FrYMnSe₃ (Cmcm, orthorhombic); r2SCAN meta-GGA; Néel transition temperature 96 K; mean-field transition temperature TMF 216 K; paramagnetic Curie–Weiss temperature -270 K; width of the magnon spectrum 26 meV; largest spin-wave velocity 16 km s⁻¹
MnHf(AsO₄)₂ (I4̄m2, tetragonal); r2SCAN+U; Néel transition temperature 8.4 K; mean-field transition temperature TMF 16 K; paramagnetic Curie–Weiss temperature -20 K; width of the magnon spectrum 1.8 meV; largest spin-wave velocity 1.3 km s⁻¹; slowest magnon speed 0.18 km s⁻¹
doubly ordered perovskite NaYNiWO₆; r2SCAN+U; Néel transition temperature 12 K; mean-field transition temperature TMF 18 K; paramagnetic Curie–Weiss temperature -20 K; width of the magnon spectrum 5.3 meV; largest spin-wave velocity 3.6 km s⁻¹; slowest magnon speed 2.4 km s⁻¹; vs experiment: Néel temperature = 21 K (double perovskite, incommensurate sinusoidal spin order)
Sr₂CrZrO₆ (I4/m, tetragonal); r2SCAN+U; Néel transition temperature 45 K; mean-field transition temperature TMF 59 K; paramagnetic Curie–Weiss temperature -63 K; width of the magnon spectrum 16 meV; largest spin-wave velocity 9.3 km s⁻¹; slowest magnon speed 6.4 km s⁻¹
AgFeP2O7 (P21/c); r2SCAN+U; Néel transition temperature 34 K; mean-field transition temperature TMF 52 K; paramagnetic Curie–Weiss temperature -64 K; width of the magnon spectrum 6.0 meV; largest spin-wave velocity 3.7 km s⁻¹; slowest magnon speed 0.87 km s⁻¹
Zr₂Co₂Pd (P4/mbm, tetragonal); r2SCAN meta-GGA (remark: With all its spins parallel, the crystal lies 1.7 meV per spin above this order in r2SCAN, which is far less than in the model. So its spins don't follow the model, and none of these values can be relied on); Néel transition temperature 434 K; mean-field transition temperature TMF 706 K; paramagnetic Curie–Weiss temperature 558 K; width of the magnon spectrum 939 meV
Ba₂MnHfTe₅ (Cmc2₁, orthorhombic); r2SCAN meta-GGA; Néel transition temperature 20 K; mean-field transition temperature TMF 107 K; paramagnetic Curie–Weiss temperature -105 K; width of the magnon spectrum 12 meV; largest spin-wave velocity 7.7 km s⁻¹
MgNiTi₂O₆ (R3, rhombohedral); r2SCAN+U; Néel transition temperature 5.4 K; mean-field transition temperature TMF 6.5 K; paramagnetic Curie–Weiss temperature -1.1 K; width of the magnon spectrum 2.0 meV; largest spin-wave velocity 0.69 km s⁻¹
Ba4ZnIr3O12 (R-3m); r2SCAN meta-GGA; Néel transition temperature 50 K; mean-field transition temperature TMF 159 K; width of the magnon spectrum 31 meV; largest spin-wave velocity 22 km s⁻¹; slowest magnon speed 10 km s⁻¹
NiAs-type manganese monoselenide; r2SCAN meta-GGA; Néel transition temperature 454 K; mean-field transition temperature TMF 596 K; paramagnetic Curie–Weiss temperature -718 K; width of the magnon spectrum 67 meV; largest spin-wave velocity 31 km s⁻¹; slowest magnon speed 20 km s⁻¹; vs experiment: MnSe (NaCl type, Fm-3m): Néel temperature = 150 K (approximate value); MnSe (α, Fm-3m): Curie-Weiss temperature = -361 K (magnetic susceptibility)
Mn2FeF6 (P42/mnm); r2SCAN+U; Néel transition temperature 61 K; mean-field transition temperature TMF 81 K; paramagnetic Curie–Weiss temperature -75 K; width of the magnon spectrum 11 meV; largest spin-wave velocity 3.0 km s⁻¹; slowest magnon speed 2.1 km s⁻¹
LiFe₂F₆ (P4₂/mnm, tetragonal); r2SCAN+U; Néel transition temperature 179 K; mean-field transition temperature TMF 429 K; paramagnetic Curie–Weiss temperature 162 K; width of the magnon spectrum 83 meV; largest spin-wave velocity 8.9 km s⁻¹; slowest magnon speed 5.4 km s⁻¹; vs experiment: LiFe2F6 (P42nm): Néel temperature = 105 K (by neutron diffraction, on a powder)
TlCoF5 (C2/c); r2SCAN+U; Néel transition temperature 15 K; mean-field transition temperature TMF 44 K; paramagnetic Curie–Weiss temperature -45 K; width of the magnon spectrum 7.7 meV; largest spin-wave velocity 4.2 km s⁻¹; slowest magnon speed 1.1 km s⁻¹
La2MgWO6 (P-1); r2SCAN+U; Néel transition temperature 20 K; mean-field transition temperature TMF 28 K; paramagnetic Curie–Weiss temperature -23 K; width of the magnon spectrum 8.4 meV; largest spin-wave velocity 4.2 km s⁻¹; slowest magnon speed 1.8 km s⁻¹